compound & space group & case & theory & remark & result & measured \\
\hline
ThAu2Si2 & I4/mmm & - & r2SCAN meta-GGA & - & real part of the dielectric function at 633 nm 7.1; ε2 at 633 nm 23 & - \\
HgAs2 & P-3m1 & - & r²SCAN+SOC & The undoped crystal's own electrons and holes change the coefficient by 10 μV/K or more up to 10¹⁸ per cm³ at 300 K, up to 10¹⁹ at 600 K and up to 10²⁰ at 900 K, and the second set's often at heavier doping and lower temperature too. Those values, of which some even have their sign reversed, hang on the gap, and on giving electrons and holes the same relaxation time. r2SCAN usually makes a gap too narrow. HSE06 gives these bands a gap of 0.26 eV & intrinsic carrier concentration ni at T = 300 K 5e+17 cm^-3; intrinsic carrier concentration ni at T = 600 K 8e+18 cm^-3; intrinsic carrier concentration ni at T = 900 K 2.7e+19 cm^-3 & - \\
amorphous ZrO2 & - & Cd on Zr's site, mean over sites & HSE06 hybrid DFT & this method missed its lab check; a learned potential made the glass & vertical trap level above the valence band edge for q = -1 → -2 2.91 eV; unrelaxed charge transition level, energy below E_CBM, -1 → -2 in the -1 geometry 2.30 eV; vertical trap level above the valence band edge for q = -2 → -1 0.22 eV; unrelaxed charge transition level, energy below E_CBM, -2 → -1 in the -2 geometry 4.98 eV & - \\
hexagonal yttrium trihydride & P-3c1 & - & r2SCAN meta-GGA & - & G 57.8 GPa; modulus of elasticity in tension 140 GPa; Poisson ratio 0.21; density 3.99 g/cm³; bulk modulus of elasticity 81.5 GPa; A^U 0.52 & density = 3.946 g/cm³ (hexagonal), bulk modulus = 77.5 GPa \\
Ca3NbO5 & P63/mmc & - & r2SCAN meta-GGA & - & cell volume per atom 14.2 A^3/atom & - \\
Bi2Au3Mg8 & Cmmm & neutral V_Au (12-fold site), supercell size: 26 atoms & r²SCAN+rVV10 & doubtful & N(E) within ~0.4 eV of EF 0.281 states/eV per atom & - \\
monoclinic Cu2GeS3 & Cc & on the r2SCAN structure & HSE06 hybrid DFT & - & calculated band-gap energy 1.19 eV & band gap = 1.59 eV (exciton photoluminescence) \\
Sn3BiSe6 & P2_1/m & - & r²SCAN+rVV10 & - & N(EF) 0.23 per eV per atom & - \\